DFT results

Zr3PTe3 (space group P21/m) by r2SCAN+rVV10 -> electron occupation of the 4d subshell per zirconium atom 3.1, centre of gravity of the occupied Zr 4d states with respect to the Fermi energy -3.01 eV, electron occupation of the 3p subshell per phosphorus atom 3.7, centre of gravity of the occupied P 3p states with respect to the Fermi energy -4.41 eV, electron occupation of the 5s subshell per tellurium atom 1.8, centre of gravity of the occupied Te 5s states with respect to the Fermi energy -11.57 eV
As3 Sc1 Te6 (space group R3m) by PET-OMAD-S+D3(BJ) (machine-learned potential) -> lowest optical phonon frequency at Γ (imaginary shown as negative) 30.52 cm-1
GaAs(110) with a W2B overlayer by DFT-r2SCAN -> specific interfacial energy 2.10 J m-2
Fe1 Ge1 O1 Se1 (space group Pca2_1), isolated sheet, 1L by DFT-r2SCAN (remark: not the ground state) -> conduction band minimum below the vacuum level 4.14 eV
C1 Mo2 V1 (space group P6_3/mmc) by DFT-PBEsol -> lowest optical phonon frequency at Γ (imaginary shown as negative) -42.13 cm-1
I-42d AgAlTe2(110) on I-42d AgGaTe2(110) by DFT-HSE06 (remark: not checked against measurements) -> valence band lineup (film measured from the substrate) -0.25 eV, conduction band lineup (film measured from the substrate) 0.65 eV
spinel MgMn2O4 (space group I4_1/amd) by r2SCAN+rVV10 -> computed direct band gap 1.45 eV
Cr1 O4 Ta1 (space group I4_1md) by DFT-r2SCAN -> bulk modulus K 234 GPa; vs observed: Cr1 O4 Ta1 (alloy, P42/mnm): bulk modulus = 181 GPa